First-principles data

When ZrCuAl2 [R-3m, rhombohedral] is calculated with PBEsol, quasi-harmonic to first order, at constant pressure, with the electrons' part, if any, the PBEsol specific heat at constant pressure at room temperature is 92.0 J/(mol K).
When LaTc2Si2 [I4/mmm] is calculated with a learned potential, quasi-harmonic to first order, at constant pressure, on a structure that the potential relaxed and DFT didn't, the heat capacity at constant pressure at 300 K by a learned potential is 113.0 J/(mol K).
We ran DFT-PBEsol on CuAu-I ordered In0.5Ga0.5As and found that its lowest zone-center optical phonon frequency (negative if imaginary) is 57.35 cm⁻¹, its mean linear expansion coefficient α at room temperature is 5.693 10⁻⁶/K, its average Grüneisen parameter at room temperature is 0.678, its molar heat capacity at constant pressure and 300 K is 47.30 J/(mol K) and its third-law entropy at 298.15 K is 72.82 J/(mol K).
Measurements on BaTiO3 (P4mm) find a heat capacity of 102.5 J/(mol K) (298 K). When rhombohedral BaTiO3 [R3m] is calculated with r2SCAN, harmonic, at constant volume, the CV(298 K) from r2SCAN harmonic phonons is 100.0 J/(mol K).
As measured, Mg3Sb2 (P-3m1) has a linear thermal expansion coefficient of 22.3 10⁻⁶/K (polycrystal, 300 to 773 K, dilatometry) and a heat capacity of 120 J/(mol K) (290 to 373 K). As measured, Mg3Sb2 (hexagonal, P-3m1) has a standard entropy of 136.6 J/(mol K) (298 K). We ran PET-OMAD-S (machine-learned potential) on trimagnesium diantimonide (Mg3Sb2) [C2/m, monoclinic] and found that its mean linear expansion coefficient α at room temperature is 16.99 10⁻⁶/K, its average Grüneisen parameter at room temperature is 1.488, its molar heat capacity at constant pressure and 300 K is 121.10 J/(mol K) and its third-law entropy at 298.15 K is 188.65 J/(mol K).
When Li2O (Fm-3m) at ambient pressure is measured, the linear thermal expansion coefficient is 33.6 10⁻⁶/K (298 to 1273 K), the heat capacity is 54.18 J/(mol K) (298.15 K) and the standard entropy is 37.6 J/(mol K) (298 K). We ran PET-OMAD-S (machine-learned potential) on α-dilithium oxide (Li2O) (at 10 GPa) and found that its lowest zone-center optical phonon frequency (negative if imaginary) is 528.5 cm⁻¹, its mean linear expansion coefficient α at room temperature is 12.68 10⁻⁶/K, its average Grüneisen parameter at room temperature is 1.217, its molar heat capacity at constant pressure and 300 K is 48.57 J/(mol K) and its third-law entropy at 298.15 K is 30.42 J/(mol K).
When Zr3Nb2Ge3B [P63/mcm, hexagonal] is calculated with a learned potential, quasi-harmonic to first order, at constant pressure, on a structure that the potential relaxed and DFT didn't, the heat capacity at constant pressure at 300 K by a learned potential is 202.5 J/(mol K).
When ordered CdSe0.5S0.5 [P-4m2, tetragonal] is calculated with PET-OMAD-S (machine-learned potential), the mean linear expansion coefficient α at room temperature is 4.306 10⁻⁶/K, the average Grüneisen parameter at room temperature is 0.479, the molar heat capacity at constant pressure and 300 K is 47.40 J/(mol K) and the third-law entropy at 298.15 K is 80.26 J/(mol K).